Simulation summary

DFT-r2SCAN gives Ca6Al3Si8N18 (P1, no. 1) an electron effective mass of 6.80 m₀.
DFT-r2SCAN predicts that NaCl-type barium oxide has a phonon cutoff frequency of 404 cm-1, a maximum longitudinal phonon frequency at the Gamma point of 404 cm-1, a ⟨ω_ph⟩ of 159 cm-1, a T_D derived from the average phonon frequency of 304 K, a largest gap in the phonon spectrum of 0 cm-1 and a zero-point vibrational energy (ZPVE) of 29.5 meV per atom. When BaO (Fm-3m) is measured, the zone-centre LO phonon is 13.02 THz (rock salt, 300 K, inelastic neutron scattering) and the Debye temperature is 296.4 K (rock salt, 280 K, from elastic constants, Hill average of single-crystal constants).
DFT-r2SCAN predicts that Sr3Pt2 (R-3, no. 148) has a R at λ = 450 nm of 39 %, a R at λ = 550 nm of 40 %, a R at λ = 633 nm of 41 % and a R at λ = 650 nm of 43 %.
r²SCAN with HSE06 band edges predicts that Co on Al's site in Ag2Al2Se3S (C2) (in the growth that favours it most) (remark: further charges may be stable) has an energy of formation for net charge 0 with the electron chemical potential at the VBM of 0.62 eV, an energy of formation for net charge -1 with the electron chemical potential at the VBM of 1.60 eV and an energy of formation for net charge -2 with the electron chemical potential at the VBM of 4.67 eV.
DFT-r2SCAN predicts that La2Fe2Sn2C (C2/m, no. 12) has a total magnetic moment per atom of 0.0 μB per atom.
DFT-r2SCAN gives MgNi2Ga (Fm-3m) a ρ_calc of 7.03 g/cm3, an energy above the lowest-energy combination of other phases of 42 meV per atom, a cohesive energy of 3.76 eV/atom and a D(E_F) of 0.56 per eV per atom.
DFT-r2SCAN gives Pd6Bi (R-3m, no. 166) an imaginary part of the dielectric constant due to interband transitions at 0.5 eV of 133, an imaginary part of the dielectric constant due to interband transitions at 0.75 eV of 69, an imaginary part of the dielectric constant due to interband transitions at 1 eV of 40, an imaginary part of the dielectric constant due to interband transitions at 1.25 eV of 31, an imaginary part of the dielectric constant due to interband transitions at 1.5 eV of 24 and an imaginary part of the dielectric constant due to interband transitions at 2 eV of 16.
r²SCAN+rVV10 gives Pt(111) in contact with Li2CO3(001) (zabuyelite type) (remark: this method failed a lab check: a work of adhesion's change between two substrates) a W_sep of 0.50 J m⁻², an interfacial work of adhesion (bounded above by 2γ of the metal) of 0.50 J m⁻² and a wetting angle of 140 °.
DFT-r2SCAN gives cesium metagermanate (P21/c, no. 14) an electron effective mass of 0.43 m₀.
r²SCAN+rVV10 gives CaC18 (P-62m, no. 189) a Ca 3d PDOS at E_F (states/eV/Ca atom) of 0.58 and a C 2p PDOS at E_F (states/eV/C atom) of 0.090.
DFT-HSE06 gives orthorhombic perovskite thulium orthoferrite an average volume per atom of 11 A^3/atom. Experimentally, TmFeO3 (Pnma) has a volume of 11.10 Å³/atom (diffraction).
r²SCAN+U+rVV10 gives ordered Rb1.5Na0.5FeCl4 (C2/m, no. 12) a conduction-band effective mass along b of 9.8 m₀.